With PET-OMat-S (machine-learned potential), we obtain for HfSc3Ta4Ga4 (space group I4mm) a V/N of 19.5 Å³ per atom.
Calculations on BaCaGe (space group Pnma) with HSE06 yield a V/N of 33.7 Å³ per atom.
Calculations on C8H7IO2Ru (space group P-1) with r²SCAN+rVV10 yield a V/N of 12.3 Å³ per atom. Experimentally, it has a volume of 12.93 Å³/atom (150 K, diffraction).
With r2SCAN, we obtain for potassium copper sulfide (KCuS) (space group Cmcm) a V/N of 21.5 Å³ per atom.